Experiment gives LaGaO3 (R-3c) a volume of 11.91 Å³/atom (diffraction). rhombohedral LaGaO3 (space group R-3c) was studied in MACE-MPA-0 (machine-learned potential), where its volume equals 12.1 Å³/atom. Within rVV10, FeF4 (space group Cmmm, No. 65) (+0.75% [100] uniaxial strain) (remark: not the ground state; doubtful: two programs disagree under rVV10) is found to have a volume of 12.6 Å³/atom. NaSrLaZn3O6 (space group P1, No. 1) was studied in r2SCAN, where its volume equals 14.6 Å³/atom. NaV3O7 (space group C2) was studied in r2SCAN+U, where its volume equals 12.6 Å³/atom. Within r2SCAN, Ba2SrRuO6 (space group I4/m) is found to have a volume of 15.5 Å³/atom. Experiment gives PdS2 (Pbca) a volume of 18.99 Å³/atom (diffraction). PdS2 (space group R-3m, No. 166) was studied in r2SCAN+rVV10, where its volume equals 19.5 Å³/atom. Measurements on ScSi2 (P6/mmm) find a volume of 15.02 Å³/atom (diffraction). Within PBEsol, ScSi2 (space group P6/mmm, No. 191) is found to have a volume of 16.5 Å³/atom. Pd3Ag (space group Imm2, No. 44) was studied in r2SCAN, where its volume equals 15.5 Å³/atom.